Simulation summary

When CuSe3Br (Pmna) is calculated with revPBE+D3, the calculated band gap is 0.7 eV. In the lab, CuSe3Br (phase not stated) shows an optical gap of 2.0 eV (single crystal, 298 K, approximate value, spectral reflectance).
When CrOsO<sub>4</sub> (Cmmm) is calculated with HSE06, the calculated band gap is 0.6 eV.
When CsHgI<sub>3</sub> (Pmma) is calculated with G0W0 with spin-orbit coupling, the calculated band gap is 3.0 eV.
When ordered AlAs<sub>0.5</sub>Sb<sub>0.5</sub> (R3m) (under uniaxial strain of +1% in the [11-20] direction, other dimensions fixed) is calculated with CAM-B3LYP, the calculated band gap is 3.7 eV.
We ran HSE06 on Fe<sub>3</sub>Co<sub>2</sub> (C2/c) and found that its calculated band gap is 0.0 eV.
We ran GW (G0W0@r²SCAN) on nitrogen (R-3c) (applied [1-100]–[11-20] shear of +2.4%) and found that its calculated band gap is 13.5 eV. As measured, N2 (Pa-3) has an optical gap of 8.5 eV (film, 6 K, VUV absorption).
When MoFe3Co (Cm) is calculated with PBEsol+DMFT, the calculated band gap is 0.0 eV.
When A15 Ta<sub>3</sub>Sn is calculated with optB88-vdW, the calculated band gap is 0.0 eV. In experiments on it, the band gap is 0 eV (A15, a metal, no gap).
When a (010)-oriented IrNi<sub>5</sub> surface (Amm2) (t<sub>film</sub> = 3.8 Å) is calculated with LDA, the calculated band gap is 0.0 eV.
When a two-dimensional crystal of ordered CdSe<sub>0.5</sub>Te<sub>0.5</sub> is calculated with sX-LDA, the calculated band gap is 0.0 eV.
When farringtonite (trimagnesium phosphate) is calculated with vdW-DF-cx, the calculated band gap is 5.3 eV.
We ran HSE06 on K2HfOsO6 (Fm-3m) and found that its calculated band gap is 0.2 eV.
We ran HSE06 on RbCoHfS3 (P21/m) and found that its calculated band gap is 1.2 eV.
When V<sub>4</sub>Fe<sub>4</sub>Ir<sub>5</sub> (I4/m) is calculated with r2SCAN, the calculated band gap is 0.0 eV.
When ordered Mg<sub>0.5</sub>Zn<sub>0.5</sub>O (P-3m1) (+1% [0001] uniaxial strain) is calculated with LDA, the calculated band gap is 2.3 eV. Experiment gives Mg0.5Zn0.5O (alloy, P63mc) a band gap of 4.5 eV (film).
When ordered Mg<sub>0.2</sub>Cd<sub>0.8</sub>Se (I-4) is calculated with PBEsol, the calculated band gap is 0.9 eV.
We ran r2SCAN on CuHg<sub>2</sub>BS<sub>4</sub> (I-4) and found that its calculated band gap is 0.4 eV.
When CrAgTe<sub>4</sub> (P2/m) is calculated with r2SCAN (remark: not the ground state), the calculated band gap is 0.0 eV.
We ran r²SCAN+rVV10 on chromium thiophosphate (C2/m) and found that its calculated band gap is 0.3 eV. Experiment gives CrPS4 (C2) an optical gap of 2.0 eV (few-layer flake, direct-type Tauc plot, charge-transfer edge, differential reflectance Tauc plot).
When ordered V<sub>2</sub>Si<sub>0.25</sub>Ge<sub>0.75</sub> (P422) is calculated with HSE06, the calculated band gap is 0.0 eV.
We ran r²SCAN+rVV10+SOC on Rb2TiCl4Br2 (I4/mmm) and found that its calculated band gap is 1.9 eV.
We ran HSE06 on C<sub>16</sub>H<sub>13</sub>FO<sub>3</sub>S (P-1) and found that its calculated band gap is 4.2 eV.
We ran r2SCAN on VNiSi (Pnma) (applied [001]–[100] shear of +2.25%) and found that its calculated band gap is 0.0 eV.
We ran r2SCAN on ScZr<sub>5</sub>Co<sub>6</sub> (Immm) (FM spin arrangement) and found that its calculated band gap is 0.0 eV.